Computed values

crystal, symmetry, functional, volume [Å³/atom], experiment
wurtzite beryllium oxide, -, PET-OMAD-S (machine-learned potential), 6.9, volume 6.90 Å³/atom (diffraction)
NbWO5(ClO2), P-1, r2SCAN+rVV10, 13.8, -
C2O2N2S2, P21212, r2SCAN+D4, 18.5, -
LuNi2Ge2, I4/mmm, GGA-PBEsol, 15.2, -
B3 aluminum phosphide, -, GGA-PBEsol, 20.4, -
Sr₃CaZn₂N₄, Amm2, PET-OMAD-S (machine-learned potential), 17.9, -
CaPd₂P₂, Fmmm, AM05, 16.3, -
Na4Cl3F, Pm-3m, GGA-PBE, 21.0, -
LaAl₆, Pm-3m, GGA-PBE, 31.9, -
Na16O7, Fm-3m, r²SCAN, 15.2, -
Cd₃HgSe₄, P-43m, GGA-PBEsol, 28.4, -
MgAlSi, Pnma, GGA-PBE, 17.9, -
Zr₃TaC₄, Pm-3m, GGA-PBEsol, 12.2, -
Cu8Sn, I4/mmm, r²SCAN, 12.6, -
RbHgBi, P6₃/mmc, r²SCAN, 39.9, -
LaScAg₂, Fm-3m, GGA-PBE, 24.5, -